With r2SCAN, we obtain for Ba3PdPt [C2/m] a formation energy from the elements of -0.6 eV atom⁻¹. Calculations on calcium antimonide [Ia-3] with HSE06 yield a formation energy from the elements of -1.1 eV atom⁻¹. In the lab, Ca3Sb2 (La2O3 type (D5_2), P-3m1) shows a formation enthalpy of -728 kJ/mol (298 K). With r2SCAN, we obtain for Y5Ir2Pd [I4/mcm] a formation energy from the elements of -0.8 eV atom⁻¹. With rVV10, we obtain for C9H7As3 [P-1] a formation energy from the elements of 0.3 eV atom⁻¹. With r2SCAN, we obtain for Co5Pd3 [P4/nmm] a formation energy from the elements of 0.0 eV atom⁻¹. With PBEsol, we obtain for In2Al3As4Sb [Cm] a formation energy from the elements of -0.3 eV atom⁻¹. Calculations on Sr2Cu3Sn5 [Ibam] with r2SCAN yield a formation energy from the elements of -0.3 eV atom⁻¹. Calculations on CdZn4Te5 [R3m] with PET-OMAD-S (machine-learned potential) yield a formation energy from the elements of -0.4 eV atom⁻¹. With HSEsol, we obtain for CsK6NaGe6Si2 [Pa-3] a formation energy from the elements of -0.2 eV atom⁻¹. Calculations on Li3Mg2F7 [Cmc21] with r2SCAN yield a formation energy from the elements of -3.5 eV atom⁻¹. With r2SCAN, corrected for spin-orbit coupling, we obtain for rubidium tetrachloroaurate [C2/c] a formation energy from the elements of -1.2 eV atom⁻¹. In the lab, it shows a formation enthalpy of -614 kJ/mol (isoperibol solution calorimetry). With MACE-MPA-0+D3(BJ) (machine-learned potential), we obtain for Hf2ZrS3Se3 [P31m] a formation energy from the elements of -1.5 eV atom⁻¹.